Computed values

| compound | space group | system | measured | method | remark | result |
|---|---|---|---|---|---|---|
| Au5Sr | P6/mmm, hexagonal | - | - | DFT (r2SCAN) | - | percent change of axes for 1 percent of volume (a) 0.43; percent change of axes for 1 percent of volume (c) 0.14 |
| SnHfFe2 | Fm-3m, cubic | - | - | hybrid DFT (HSE06) | - | calculated band gap 0.00 eV |
| PbMgSr2Te4 | P2/m, monoclinic | - | - | HISS+SOC | - | calculated band gap 2.22 eV |
| CsTl2AsO4 | Imm2 | - | - | r²SCAN + SOC | - | valence spin splitting 14 meV; conduction spin splitting 11 meV; conduction spin splitting coefficient α 0.36 eV Å |
| Y5Ni2In | I4/mcm | - | - | DFT (r2SCAN) | - | mean Bader charge (Y) 1.32 e; mean Bader charge (Ni) -2.05 e; mean Bader charge (In) -2.43 e |
| Zr5Ge3 | P6_3/mcm, hexagonal | temp. 600 K | - | DFT (r2SCAN) | metallic, and in good metals electrons carry most of the heat; by r2SCAN, their part is 17 W/(m K) at 300 K; the lattice part leaves out scattering by electrons, so may be too high | lattice thermal conductivity (a) 5.1 W/(m K); lattice thermal conductivity (b) 5.1 W/(m K); lattice thermal conductivity (c) 7.8 W/(m K) |
| RuLaBa2O6 | P-1, triclinic | at 4 GPa | RuLaBa2O6 (P-1) at ambient pressure: ordered moment 1.96 μB (powder, for Ru, neutron diffraction) | vdW-DF-cx | not the ground state | largest spin moment on one atom 1.847 μB |
| InFeCu2S4 | I-42m, tetragonal | - | - | r²SCAN + SOC | - | orbital moments (spins along a, Cu) 0.005 μB |
| silicon diselenide (100) [Ibam]/yttrium oxyfluoride (0001) [R-3m] stack | - | - | - | r²SCAN+rVV10 with HSE06 band edges | - | valence offset (film less substrate) 1.24 eV; conduction offset (film less substrate) -2.77 eV |
| Al2Ga2NP3 (11-20) surface | P3m1, trigonal | film 3.7 angstroms in thickness | - | HSE12 | - | calculated band gap 3.43 eV |
| C16H18 | C2/c | - | - | r²SCAN + SOC | - | valence spin splitting 0.00 meV; valence spin splitting coefficient α 0.00 eV Å; conduction spin splitting 0.00 meV; conduction spin splitting coefficient α 0.00 eV Å |
| Fe14O15 | P-1 | at 600 K | - | r²SCAN+U | - | median free path (heat carriers) 18 nm; median speed (heat carriers) 3.2 km/s; median lifetime (heat carriers) 4.4 ps |
| In4CoMg | Pmma, orthorhombic | - | - | DFT (r2SCAN) | - | states at the Fermi level per eV per atom of its element (Co 3d) 0.75; states at the Fermi level per eV per atom of its element (In 5s) 0.046; states at the Fermi level per eV per atom of its element (In 5p) 0.21 |
| Ga4Co2La3 | C2/m, monoclinic | - | - | DFT (r2SCAN) | - | electrons per atom (filled shells, Ga 4s) 1.2; band centre from the Fermi level (filled shells, Ga 4s) -6.33 eV; electrons per atom (filled shells, Ga 4p) 2.2; band centre from the Fermi level (filled shells, Ga 4p) -2.11 eV |
| Co15Mn2Y2 | R-3m, rhombohedral | - | - | DFT (r2SCAN) | - | net moment 1.66 μB per atom |
| AlInZnZr | Pmmm, orthorhombic | - | - | DFT (r2SCAN) | - | bulk modulus 103 GPa |